{"formula": "orthorhombic samarium vanadium oxide (SmVO₃)", "sg": "Pnma, #62", "xc": "DFT-r2SCAN", "net magnetic moment μ [μB/atom]": 1.40}
{"formula": "monoclinic yttrium silver nitride (Y₆Ag₂N)", "sg": "P2₁/c, #14", "xc": "DFT-r2SCAN", "net magnetic moment μ [μB/atom]": 0.00}
{"formula": "orthorhombic yttrium rhodium zinc silicide (YRhZnSi)", "sg": "Pna2₁, #33", "xc": "DFT-r2SCAN", "net magnetic moment μ [μB/atom]": 0.00}
{"formula": "triclinic SrFe₂P₄O₁₄", "sg": "P1̄, #2", "xc": "r²SCAN+U", "net magnetic moment μ [μB/atom]": 0.00}
{"formula": "Ag7Mo4O16", "sg": "R-3m", "xc": "DFT-r2SCAN", "remark": "the magnetic order is undecided", "net magnetic moment μ [μB/atom]": 0.03}
{"formula": "arsenolite (arsenic(III) oxide)", "sg": "Fd3̄m, #227", "xc": "DFT-r2SCAN", "net magnetic moment μ [μB/atom]": 0.00}
{"formula": "tetragonal niobium cobalt germanide (NbCo₃Ge₂)", "sg": "P4/mmm, #123", "xc": "WC", "net magnetic moment μ [μB/atom]": 0.19}
{"formula": "hexagonal intermetallic LaMn₆Sn₆", "sg": "P6/mmm, #191", "xc": "DFT-r2SCAN", "remark": "the magnetic order is undecided", "net magnetic moment μ [μB/atom]": 1.66}
{"formula": "tetragonal europium cobalt aluminum germanide (Eu₂CoAl₄Ge₂)", "sg": "I4/mmm, #139", "xc": "DFT-r2SCAN", "net magnetic moment μ [μB/atom]": 0.00}
{"formula": "monoclinic magnesium chromium fluoride (MgCrF₅)", "sg": "C2/c, #15", "case": "at the lattice parameters of MnCrF₅", "xc": "DFT-PBEsol", "net magnetic moment μ [μB/atom]": 0.43}
{"formula": "cubic intermetallic UPt₃", "sg": "Pm3̄m, #221", "xc": "DFT-r2SCAN", "net magnetic moment μ [μB/atom]": 0.55}
{"formula": "orthorhombic bismuth aluminum sulfide (BiAlS₃)", "sg": "Ama2, #40", "xc": "HSE06+D3", "net magnetic moment μ [μB/atom]": 0.00}
{"formula": "monoclinic potassium titanium sulfide (K₂TiS₃)", "sg": "C2/c, #15", "xc": "r²SCAN+rVV10", "net magnetic moment μ [μB/atom]": 0.00}
{"formula": "tetragonal intermetallic TiAu₃In₂", "sg": "P4/mmm, #123", "xc": "HSE12s", "net magnetic moment μ [μB/atom]": 0.20}
{"formula": "MnCl4", "sg": "P2/c", "xc": "r²SCAN+U+rVV10", "net magnetic moment μ [μB/atom]": 0.60}
{"formula": "half-Heusler VCoSn", "sg": "F-43m", "xc": "DFT-r2SCAN", "net magnetic moment μ [μB/atom]": 0.00}
{"formula": "cubic sodium silver hafnium telluride (NaAg₃HfTe₄)", "sg": "P4̄3m, #215", "xc": "DFT-r2SCAN", "net magnetic moment μ [μB/atom]": 0.00}
{"formula": "K2Li2UTe4", "sg": "C2/m", "xc": "r²SCAN+rVV10", "net magnetic moment μ [μB/atom]": 0.00}
{"formula": "Sc2TiAl", "sg": "P4/mmm", "xc": "DFT-r2SCAN", "net magnetic moment μ [μB/atom]": 0.63}
{"formula": "TlPuO", "sg": "P4/nmm", "xc": "DFT-r2SCAN", "net magnetic moment μ [μB/atom]": 1.69}
{"formula": "trigonal gallium tin oxide (GaSnO₃)", "sg": "P3̄1m, #162", "xc": "DFT-PBEsol", "net magnetic moment μ [μB/atom]": 0.00}
{"formula": "Sr3MgOs2O9", "sg": "P-3m1", "xc": "DFT-r2SCAN", "net magnetic moment μ [μB/atom]": 0.00}
{"formula": "monoclinic Na₄Ni₅P₆O₂₂", "sg": "P2₁/c, #14", "xc": "r²SCAN+U", "net magnetic moment μ [μB/atom]": 0.05}
{"formula": "tetragonal intermetallic Rh₃Ag₂In", "sg": "P4/mmm, #123", "xc": "PBEsol+SOC", "net magnetic moment μ [μB/atom]": 0.21}
{"formula": "Na2SrNpBr8", "sg": "P2/m", "xc": "r²SCAN+U", "net magnetic moment μ [μB/atom]": 0.00}
{"formula": "monoclinic cesium indium antimonide (CsIn₂Sb₃)", "sg": "Pm, #6", "xc": "r²SCAN+rVV10", "net magnetic moment μ [μB/atom]": 0.00}
{"formula": "tetragonal potassium plutonium fluoride (KPuF₄)", "sg": "P4/mmm, #123", "xc": "DFT-r2SCAN", "net magnetic moment μ [μB/atom]": 0.00}
{"formula": "tetragonal lead scandium titanium oxide (Pb₇ScTi₈O₂₄)", "sg": "P4mm, #99", "xc": "DFT-r2SCAN", "net magnetic moment μ [μB/atom]": 0.00}
{"formula": "monoclinic chromium uranium fluoride (CrUF₆)", "sg": "C2/m, #12", "xc": "r²SCAN+U", "net magnetic moment μ [μB/atom]": 0.75}
{"formula": "monoclinic copper chloride (CuCl₃)", "sg": "C2/m, #12", "case": "-1.2% [001] uniaxial strain", "xc": "EV93", "net magnetic moment μ [μB/atom]": 0.00}
{"formula": "tetragonal dicobalt boride (Co₂B)", "sg": "I4/mcm, #140", "xc": "LAK", "net magnetic moment μ [μB/atom]": 0.98, "measured": "saturation moment per atom 0.5222 μB (single crystal, easy-axis spontaneous magnetization from Arrott-Belov plots)"}
{"formula": "Ba2CoBr6", "sg": "P21/c", "xc": "r²SCAN+U+rVV10", "net magnetic moment μ [μB/atom]": 0.00}